Formula  Symmetry  Case  Method  Mean atomic volume [Å3/atom]  experiment
rhombohedral PdTe  R3m, no. 160  -  r²SCAN+rVV10  22.4  PdTe (P63/mmc): volume = 21.17 Å³/atom (diffraction)
rutile GeO₂  P4₂/mnm, no. 136  (001) plane strained biaxially by -3.6%  rigid-ion Morse (force field)  9.0  unstrained GeO2 (P42/mnm): volume = 9.21 Å³/atom (diffraction)
monoclinic NaSH  P2₁/m, no. 11  -  DFT (r2SCAN)  17.0  -
tetragonal K₂MgFeF₆  P4/mmm, no. 123  -  DFT (r2SCAN)  13.2  -
trigonal BaP₂O₆  P3̄1m, no. 162  -  DFT-PBE  12.1  BaP2O6 (P212121): volume = 14.08 Å³/atom (diffraction)
rhombohedral Ra₂P₂Se₆  R3̄m, no. 166  -  r²SCAN+rVV10  29.1  -
trigonal SrCa₂Zn₃Pb₃  P3m1, no. 156  -  DFT (r2SCAN)  26.7  -
tetragonal CsTiF₅  P4/mmm, no. 123  -  DFT-PBEsol  19.4  -
trigonal LaGaSn  P3m1, no. 156  -  DFT (r2SCAN)  27.1  -
hexagonal Hf₄InC₂S  P6̄m2, no. 187  -  DFT (r2SCAN)  16.2  -
hexagonal PaRhP  P6̄m2, no. 187  -  DFT (r2SCAN)  18.1  -
hexagonal LaGdIr₆B₄  P6/mmm, no. 191  -  DFT (r2SCAN)  13.7  -
hexagonal Fr₂MnTeO₆  P6̄m2, no. 187  -  r²SCAN+U  19.5  -
monoclinic Ge₅P₄  C2/m, no. 12  -  DFT (r2SCAN)  24.2  -
cubic LaZn  Pm3̄m, no. 221  -  WC  25.0  volume = 26.37 Å³/atom (diffraction)
cubic NaZnN  F4̄3m, no. 216  -  r²SCAN+rVV10  12.1  -